r2SCAN+rVV10 predicts that K2RhTe2 (space group Immm) (remark: the magnetic order is undecided) has a largest atom-resolved magnetic moment of 0.65 μB, a saturation magnetization of 0.07 T, a magnitude of the spin polarization at the Fermi level of 83 % and a FM stabilisation energy against the most favourable competing order of 1 meV per magnetic atom.

r2SCAN gives RuIrAgCu (space group P3m1) a V/N of 14 Å³ per atom.

r2SCAN+rVV10 predicts that BaHS(BH4) (space group Cm) has a density of 2.87 g/cm^3 and an E_coh per atom of 3.56 eV/atom.

HSE06 predicts that NaMn2SbSe (space group I4mm) has a calculated smallest valence-to-conduction band separation at the same k-point of 1.33 eV.

r2SCAN+rVV10 gives Rb5K4I9 (space group P4/m) a V/N of 52 Å³ per atom.

PBEsol gives LaScO3 (space group P-6m2) (at 3 GPa) a V/N of 18 Å³ per atom. Measurements on LaScO3 (Pnma) at ambient pressure find a volume of 13.31 Å³/atom (diffraction).

r2SCAN+U predicts that Pb2FeVO6 (space group Amm2) has a magnetic moment per atom of 0.0 μB/atom.

PET-OMAD-S (machine-learned potential) predicts that Na2O (space group Fm-3m) has an isotropic aggregate VP of 6.060 km/s, a S-wave velocity of the polycrystalline material of 3.512 km/s and a Debye temperature from elastic constants of 479.4 K.

r2SCAN gives KCo2SeS (space group I4mm) a density of 4.54 g/cm^3, an E_coh per atom of 3.82 eV/atom and a density of states at the Fermi level of 0.41 per eV per atom.

HSE06@PBE predicts that RbBr (space group Fm-3m) (on the lattice of RbI) has a calculated direct band gap of 5.031 eV. Experimentally, unstrained RbBr (NaCl structure, Fm-3m) has a band gap of 7.2 eV.

r2SCAN gives MoRuSi (space group Pnma) an E_form of -0.4 eV/atom.

PBEsol predicts that Fe_Sn (next to 4 S and 2 Se) in Sn2S3Se (space group Imm2) (1 in 8) has a calculated E_LUMO − E_HOMO of 0.000 eV.

DD-RSH-CAM with spin-orbit coupling gives KAgH2 (space group I4/mcm) a calculated DD-RSH-CAM Eg(min. direct) − Eg(fundamental) of 1.83 eV.

r2SCAN gives CsCuTe (space group Cmcm) an E_form of -0.6 eV/atom.

HSE06@PBE gives perovskite NaSbO3(100) (5.5 Å film) a calculated Eg of 3.0 eV. In experiments on bulk NaSbO3 (ilmenite, R-3), the band gap is 3.6 eV.

PBE gives a sheet of GeScSbTe4 a calculated Eg of 0.7 eV.

r2SCAN predicts that Pr4Sc5Rh7O24 (space group P21) has a high-frequency relative permittivity of 7.95, a largest principal value of Z*(Sc) of 6.04 e and a maximum principal refractive index n_max of 2.93.

r2SCAN+U gives BaNiF4 (space group Cmc21) a density of 5.16 g/cm^3 and an energy relative to competing phases of 2 meV per atom.

HSE06 gives LiCrS2 (space group P-3m1) a calculated smallest valence-to-conduction band separation at the same k-point of 2.54 eV.

PBE gives tetragonal PtS (-0.75% uniaxial strain along [001]) a reciprocal of the direction-averaged inverse hole effective mass of 0.436 m₀, an E_strained − E_unstrained of 0.603 meV per atom and a uniaxial normal stress (compression negative) of -1.353 GPa.

r2SCAN gives USiB (space group P63/mmc) (no spin) a V/N of 14 Å³ per atom.

HSE06 gives KO3Br (space group R3m) (+3.6% biaxial strain in the (0001) plane, other dimensions held) (remark: doubtful: the step to a band edge, which was taken from another method's bands, may not hold here) a calculated direct band gap of 5.458 eV.

r2SCAN+D4 gives LiLu2CuSe4 (space group P21/m) a magnetic moment per atom of 0.0 μB/atom.

r2SCAN+rVV10 predicts that LaAuO (space group R-3m) has a density of 9.25 g/cm^3 and an E_coh per atom of 5.96 eV/atom.